Simulation summary

Mo3Rh5 in Amm2 | r²SCAN+rVV10 | density of states within about 0.4 eV of the Fermi level: 0.746 states/eV per atom
RbKSb2S4 in C2 | PBEsol (remark: without LO-TO splitting) | highest zone-center phonon: 327 cm-1
Ag3ScF6 in P6_322 | r²SCAN shifted to the HSE06 gap | refractive index at long wavelengths: 1.63 | electronic permittivity: 2.67 | refractive index at 589 nm: 1.65 | birefringence at long wavelengths: 0.005 | birefringence at 589 nm: 0.005 | Abbe number: 45
Ca2Mg2Au4AlGa in C222, (010) biaxial strain, ε = -4.5% | PBEsol | calculated band gap: 0.00 eV
NiBe4Zn in F-43m | r2SCAN | shear modulus: 143 GPa | Young's modulus: 324 GPa
Ca2CuO3 in Immm, (100) biaxial strain, ε = -2% | HSE06 | volume: 12.1 Å³/atom [measured: unstrained Ca2CuO3 (Immm): volume 12.56 Å³/atom (diffraction)]
CuNi2O4 in Fd-3m | r²SCAN+U | magnetic moment: 0.14 μB/atom
Ag2GaAlO4 in I-4 | r²SCAN + spin-orbit coupling (remark: The undoped crystal's own electrons and holes change the coefficient by 10 μV/K or more up to 10¹⁸ per cm³ at 600 K and up to 10¹⁹ at 900 K, and the second set's often at heavier doping and lower temperature too. Those values, of which some even have their sign reversed, hang on the gap, and on giving electrons and holes the same relaxation time. r2SCAN usually makes a gap too narrow. HSE06 gives these bands a gap of 1.95 eV) | undoped conductivity over relaxation time (600 K): 0.0071 ×10¹⁸ per Ω m s | undoped conductivity over relaxation time (900 K): 0.16 ×10¹⁸ per Ω m s